Hf2ZrTiN4 in P4mm
functional: SevenNet-l3i5 (machine-learned potential)
modulus of rigidity (Hill average): 123.2 GPa
E_VRH: 319.2 GPa
c11: 418.4 GPa
c12: 214.8 GPa
c13: 150.6 GPa
c33: 475.3 GPa

Ru2Ni2SnGeSi2 in Pm
functional: DFT (PBE)
modulus of rigidity (Hill average): 75.96 GPa
E_VRH: 196.1 GPa
highest Γ-point phonon frequency of the simulation cell: 432.8 cm^-1

Heusler HfPd2Al in Fm-3m, at 8 GPa
functional: PET-OMAD-S (machine-learned potential)
modulus of rigidity (Hill average): 31.59 GPa
E_VRH: 89.89 GPa
c11: 224.3 GPa
c12: 179.6 GPa
c44: 39.81 GPa
Poisson's ratio νH in the Hill approximation: 0.423

rock-salt SrO in Fm-3m, at 12 GPa
functional: PET-OMAD-S (machine-learned potential)
modulus of rigidity (Hill average): 61.41 GPa
E_VRH: 159.2 GPa
c11: 277.7 GPa
c12: 56.29 GPa
c44: 40.48 GPa
Poisson's ratio νH in the Hill approximation: 0.296
expt.: SrO (Fm-3m) at ambient pressure: shear modulus = 58.7 GPa, C12 = 42.5 GPa (single crystal, 240 K), C44 = 59.3 GPa (single crystal, 240 K), Poisson's ratio = 0.212 (300 K, Hill average of single-crystal elastic constants); SrO (cubic, Fm-3m) at ambient pressure: Young's modulus = 143 GPa (polycrystal, 293 K); SrO (rock salt, Fm-3m) at ambient pressure: C11 = 160.1 GPa (single crystal)

rock-salt lead monotelluride
functional: DFT (PBEsol)
modulus of rigidity (Hill average): 27.25 GPa
E_VRH: 67.98 GPa
c11: 125.6 GPa
c12: 4.54 GPa
c44: 14.91 GPa
highest Γ-point phonon frequency of the simulation cell: 80.57 cm^-1
expt.: shear modulus = 22 GPa (cubic, polycrystal, 293 K, isotropic average from single-crystal data), Young's modulus = 56 GPa (cubic, polycrystal, 293 K, isotropic average from single-crystal data), C11 = 105.3 GPa (rock salt, 300 K), C12 = 7 GPa (single crystal, 300 K), C44 = 13.22 GPa (altaite, 298 K)

TiMo₂ in P-3m1, trigonal
functional: MACE-MPA-0 (machine-learned potential)
modulus of rigidity (Hill average): 73.55 GPa
E_VRH: 197.6 GPa
c11: 304.1 GPa
c12: 154.3 GPa
c13: 173.8 GPa
c33: 280.1 GPa

fcc technetium
functional: DFT (PBEsol)
remark: doubtful: the k-mesh, or the interpolation on it, may be too coarse
modulus of rigidity (Hill average): 148.1 GPa
E_VRH: 385.8 GPa
c44: 179.3 GPa
expt.: Tc (hcp, P63/mmc): shear modulus = 122 GPa (polycrystal, 298 K), Young's modulus = 328 GPa (polycrystal, 78 K)

MgPb₃Se₄ in Pm-3m, cubic
functional: PET-OMAD-S (machine-learned potential)
modulus of rigidity (Hill average): 25.55 GPa
E_VRH: 65.65 GPa
highest Γ-point phonon frequency of the simulation cell: 102.9 cm^-1
Poisson's ratio νH in the Hill approximation: 0.285
longitudinal wave speed cL in a polycrystal: 3.377 km s⁻¹
transverse acoustic velocity vT in polycrystalline form: 1.852 km s⁻¹

layered lithium cobaltate
functional: PET-OMAD-S (machine-learned potential)
modulus of rigidity (Hill average): 89.25 GPa
E_VRH: 224.7 GPa
Poisson's ratio νH in the Hill approximation: 0.259
longitudinal wave speed cL in a polycrystal: 7.299 km s⁻¹
transverse acoustic velocity vT in polycrystalline form: 4.163 km s⁻¹
Debye temperature from elastic wave velocities: 691.9 K
expt.: shear modulus = 80 GPa (pulse-echo ultrasound), Young's modulus = 198 GPa (pulse-echo ultrasound), Poisson's ratio = 0.24 (pulse-echo ultrasound), longitudinal speed of sound = 6.961 km/s (polycrystal, 95% dense, ultrasonic pulse-echo), transverse speed of sound = 4.088 km/s (polycrystal, 95% dense, ultrasonic pulse-echo)

CaCd2P2 in P-3m1
functional: PET-OMAD-S (machine-learned potential)
modulus of rigidity (Hill average): 34.78 GPa
E_VRH: 87.78 GPa
c11: 123.1 GPa
c12: 45.75 GPa
c13: 34.06 GPa
c33: 89.08 GPa

beta-Mg3As2 in P-3m1
functional: DFT (PBEsol)
modulus of rigidity (Hill average): 25.91 GPa
E_VRH: 67.46 GPa
c11: 101.8 GPa
c12: 48.56 GPa
c13: 29.88 GPa

rock-salt CaTe in Fm-3m
functional: DFT (PBE)
modulus of rigidity (Hill average): 23.77 GPa
E_VRH: 58.79 GPa
c11: 83.06 GPa
c12: 14.35 GPa
c44: 18.50 GPa